crystal, space group, case, theory, result, observed
VCrFeGe, F-43m, -, r2SCAN meta-GGA, states at the Fermi level per eV per atom of its element (V 3d) 0.25; states at the Fermi level per eV per atom of its element (Cr 3d) 0.83; states at the Fermi level per eV per atom of its element (Fe 3d) 0.80; states at the Fermi level per eV per atom of its element (Ge 4s) 0.001; states at the Fermi level per eV per atom of its element (Ge 4p) 0.020, -
SrCO3, Imm2, -, r2SCAN+D3(BJ), volume 14 Å³ per atom, SrCO3 (Pnma): volume 12.95 Å³/atom (diffraction)
orthorhombic Cd1 In1 Sb1 Te1, Pmn21, (100)-oriented surface, r2SCAN+rVV10, surface energy 0.5 J/m², -
tetragonal Pt2 Si1 Sn1 Sr1, P4/nmm, -, r2SCAN meta-GGA, field gradient Vzz (Si) -2.16 ×10²¹ V/m²; field gradient's asymmetry (Si) 0.00, -
rhombohedral Cr3 Mn4 Se8, R-3m, -, r2SCAN meta-GGA, "electrons per atom (filled shells, Mn 3d) 5.3; band centre from the Fermi level (filled shells, Mn 3d) -4.25 eV; electrons per atom (filled shells, Cr 3d) 4.7; band centre from the Fermi level (filled shells, Cr 3d) -2.99 eV; electrons per atom (filled shells, Se 4p) 4.9; band centre from the Fermi level (filled shells, Se 4p) -4.06 eV", -
WMoSSe2Te, P3m1, -, rev-vdW-DF2, energy of formation -0.5 eV per atom, -
rhombohedral Cl8 Ga2 Hg1 Sr1, R-3, -, HSE06 hybrid DFT, calculated band gap 3.4 eV, -
Mn3SnN antiperovskite, -, -, r2SCAN meta-GGA, field gradient Vzz (N) 0.84 ×10²¹ V/m²; field gradient's asymmetry (N) 0.00; quadrupole coupling size (N) 0.417 MHz; highest NQR line (N) 0.313 MHz, -
tetragonal Ga1 In1 Mg1 Se4, I-4, absolute temperature 600 K, r2SCAN+rVV10, lattice thermal conductivity 2.5 W/(m K); isotopically pure lattice thermal conductivity 2.5 W/(m K); lattice thermal conductivity in 100 nm grains 1.7 W/(m K); lattice thermal diffusivity 1.6 mm²/s; isochoric heat capacity 1.55 MJ/(m³ K); heat capacity weighted anharmonic linewidth percent of frequency 2.3, -
monoclinic Cs2 I6 In1 Ti1, C2/m, -, r2SCAN + spin-orbit coupling, "orbital moments (spins along [0.77 0.01 1], Ti) -0.010 μB; orbital moments (spins along [−0.42 0 1], Ti) 0.000 μB", -
B2 TiRu, -, "[001], [110] shear strain component = +4.5%", vdW-DF2, density of states within about 0.2 eV of the Fermi level 0.301 states/eV per atom; mean Fermi velocity 6.405 10⁵ m/s; energy relative to the unstrained cell 6.905 meV/atom; shear stress 3.203 GPa, -
Ba4Rh3NbO12, R-3m, -, r2SCAN meta-GGA, interband ε2 (0.5 eV) 2.9; interband ε2 (0.75 eV) 10; interband ε2 (1 eV) 8.8; interband ε2 (1.25 eV) 2.4; interband ε2 (1.5 eV) 0.99; interband ε2 (2 eV) 0.38, -